{"compound": "Cr3Si-type PtV3", "method": "GGA-PBE", "formation energy [eV per atom]": -0.4}
{"compound": "WC-type NbN", "space_group": "P-6m2", "method": "GGA-PBE", "lattice constant a [Å]": 2.961, "lattice constant c [Å]": 2.883, "density [g/cm³]": 8.110, "mean distance to the nearest neighbour [Å]": 2.236, "mean distance from Nb to its 6 nearest neighbours [Å]": 2.236, "experiment": "a = 2.95 Å (WC type, Nb-rich limit of homogeneity range); NbN (hexagonal): density = 8.43 g/cm³"}
{"compound": "Pt4VMg3", "space_group": "I4/mmm", "system": "wavelength: 633, thickness: 10", "method": "r²SCAN", "chroma C*": 6, "share of sunlight that a flat surface absorbs [%]": 32, "transmittance of daylight through a film 10 nm thick [%]": 27, "width of the hyperbolic range of photon energy [eV]": 0.00, "contrast of the reflectance between polarisations at 633 nm [points]": 11}
{"compound": "CoTa3", "space_group": "Pm-3n", "method": "r²SCAN+rVV10", "density [g/cm³]": 15.62, "energy above competing phases [meV/atom]": 97, "cohesive energy [eV/atom]": 7.54, "states at Fermi level [per eV per atom]": 0.49}
{"compound": "rhombohedral perovskite NbKO3", "system": "at 6 GPa", "method": "GGA-PBEsol", "lowest optical phonon at the zone centre (negative if imaginary) [cm⁻¹]": 151.0, "mean lattice thermal conductivity at 300 K [W/(m K)]": 9.968, "lattice thermal conductivity across the c axis at 300 K [W/(m K)]": 9.862, "lattice thermal conductivity along the c axis at 300 K [W/(m K)]": 10.18, "mean lattice thermal conductivity at 300 K with a single isotope of each element [W/(m K)]": 10.02, "experiment": "NbKO3 (orthorhombic, Amm2) at ambient pressure: thermal conductivity = 4 W/(m K)"}
{"compound": "ZnLuAsO", "space_group": "R-3m", "system": "temperature: 300", "method": "Boltzmann equation in r²SCAN", "mean lattice thermal conductivity in r2SCAN at 300 K [W/(m K)]": 4.08}
{"compound": "YKCs2Br6", "space_group": "Fm-3m", "method": "r²SCAN", "electronic permittivity by r2SCAN": 2.71}
{"compound": "ThP2S6", "space_group": "P42/m", "method": "Boltzmann equation in r²SCAN+rVV10", "mean lattice thermal conductivity at 300 K by the Boltzmann equation in r2SCAN [W/(m K)]": 1.86, "lattice thermal conductivity in its worst direction at 300 K by the Boltzmann equation in r2SCAN [W/(m K)]": 1.72, "ratio of the best direction's lattice thermal conductivity to the worst's at 300 K by the Boltzmann equation in r2SCAN": 1.25}
{"compound": "TiGe", "space_group": "P63/mmc", "method": "WC", "remark": "doubtful", "mean Fermi velocity [10⁵ m/s]": 3.077}
{"compound": "chalcopyrite GaAgTe2", "method": "GGA-PBEsol", "shear modulus (Hill average) [GPa]": 18.12, "Young's modulus (Hill average) [GPa]": 48.41, "elastic constant C11 [GPa]": 65.70, "elastic constant C12 [GPa]": 41.67, "elastic constant C13 [GPa]": 41.48, "elastic constant C33 [GPa]": 61.97}
{"compound": "ordered Hf0.75Zr0.25OSe", "space_group": "R3", "method": "r²SCAN", "density [g/cm³]": 8.50, "energy above competing phases [meV/atom]": 68, "cohesive energy [eV/atom]": 6.47}
{"compound": "ScAgTe2", "space_group": "P-421m", "method": "HSE", "computed band gap [eV]": 1.0}
{"compound": "ThIrB2", "space_group": "Pnma", "method": "PET-MAD, quasi-harmonic to first order, on a structure that the potential relaxed and DFT didn't", "mean linear thermal expansion at 300 K by a learned potential [10⁻⁶/K]": 8.3, "mean linear thermal expansion from 300 to 1000 K by a learned potential [10⁻⁶/K]": 9.3, "mean Grüneisen parameter at 300 K by a learned potential": 1.86, "thermal pressure coefficient at 300 K by a learned potential [MPa/K]": 4.55, "thermal expansion along a at 300 K by a learned potential [10⁻⁶/K]": 10.1, "thermal expansion along b at 300 K by a learned potential [10⁻⁶/K]": 5.8}
{"compound": "HgMoO4", "space_group": "I41/amd", "method": "r²SCAN+D4", "volume [Å³ per atom]": 15, "experiment": "HgMoO4 (C2/c): volume = 13.58 Å³/atom (diffraction)"}
{"compound": "wurtz-stannite CdLi2SiS4", "method": "an optimally tuned hybrid (PBE-based)", "tuned share of exact exchange at short range [%]": 35.9, "spread of the Wannier function that it's tuned on [Å²]": 1.90}
{"compound": "Al2CdMoZr3", "space_group": "Pmmm", "method": "r²SCAN", "formation energy [eV per atom]": -0.3}
{"compound": "KAsO2", "space_group": "Pbcm", "method": "r²SCAN", "density [g/cm³]": 3.37, "energy above competing phases [meV/atom]": -50, "cohesive energy [eV/atom]": 4.02}
{"compound": "ordered Zr0.5Ti0.5S3", "space_group": "Pm", "system": "two-dimensional (2D) nanosheet, 2 layers", "method": "PET-OMat-S+D3(BJ) (machine-learned potential)", "cleavage energy [J/m²]": 0.4}
{"compound": "Cr", "space_group": "Im-3m", "method": "GGA-PBEsol", "bulk modulus [GPa]": 285, "experiment": "bulk modulus = 160.2 GPa"}
{"compound": "CuTlBr2", "space_group": "I-42d", "method": "r²SCAN+rVV10", "magnetic moment [μB per atom]": 0.0}
{"compound": "RuNaAs", "space_group": "P4/nmm", "method": "PBEsol, harmonic", "lowest optical phonon at Γ (negative if imaginary) by PBEsol [cm⁻¹]": 140, "highest phonon at Γ without the LO shift by PBEsol [cm⁻¹]": 269, "lowest phonon among the waves that double the cell (negative if imaginary) by PBEsol [cm⁻¹]": 33, "most imaginary phonon (negative, or 0 if there is none) by PBEsol [cm⁻¹]": 0, "top of the phonon spectrum by PBEsol [cm⁻¹]": 278, "mean phonon frequency by PBEsol [cm⁻¹]": 179}
{"compound": "GaInSe3", "space_group": "R3m", "system": "two-dimensional (2D) nanosheet, 1 layer", "method": "PBE+D4", "cleavage energy [J/m²]": 0.4}
{"compound": "Sc2RaSe4", "space_group": "Pnma", "method": "r²SCAN+rVV10", "shear modulus [GPa]": 35, "Young's modulus [GPa]": 88}
{"compound": "Cs3RbTe", "space_group": "Pm-3m", "method": "GGA-PBE", "formation energy [eV per atom]": -0.5}
{"compound": "Ga2BeRu", "space_group": "I4/mmm", "method": "a learned potential, harmonic, on a structure that the potential relaxed and DFT didn't", "lowest optical phonon at Γ (negative if imaginary) by a learned potential [cm⁻¹]": 159, "highest phonon at Γ without the LO shift by a learned potential [cm⁻¹]": 338, "lowest phonon among the waves that double the cell (negative if imaginary) by a learned potential [cm⁻¹]": -152, "most imaginary phonon (negative, or 0 if there is none) by a learned potential [cm⁻¹]": -152, "top of the phonon spectrum by a learned potential [cm⁻¹]": 353}
{"compound": "delafossite AlCuO2", "space_group": "R-3m", "system": "-3% biaxial strain in the (0001) plane, other dimensions held", "method": "GGA-PBEsol", "computed band gap [eV]": 2.0}
{"compound": "ZnLiKS2(100)", "space_group": "I-4m2", "system": "7.8 Å film", "method": "GGA-PBEsol", "surface electron affinity [eV]": 2.8}
{"compound": "YLaGe3", "space_group": "C2221", "method": "r²SCAN", "lowest plasma frequency of any direction [eV]": 0.94, "highest plasma frequency of any direction [eV]": 1.41, "root-mean-square Fermi velocity [10⁵ m/s]": 2.34, "resistivity times mean free path [10⁻¹⁶ Ω m²]": 95.0, "resistivity times mean free path, along the best axis [10⁻¹⁶ Ω m²]": 65.8, "resistivity times mean free path, along the worst axis [10⁻¹⁶ Ω m²]": 138.1}
{"compound": "Li3Al2H12B", "space_group": "C2", "method": "DD-RSH-CAM", "computed excess of the least direct gap over the band gap by DD-RSH-CAM [eV]": 0.58}
{"compound": "GaAlSb2", "space_group": "P3m1", "method": "r²SCAN+rVV10", "magnetic moment [μB per atom]": 0.0}
{"compound": "VTaC2", "space_group": "R-3m", "system": "(10-10) surface, 5.3 Å film", "method": "GGA-PBE", "mean distance to the nearest neighbour [Å]": 1.975, "distance between the film's outermost nuclei [Å]": 4.267, "shortest distance between two atoms [Å]": 1.902}
{"compound": "Al5Li", "space_group": "Cmmm", "method": "r²SCAN", "phonon-limited resistivity at 300 K [μΩ cm]": 6}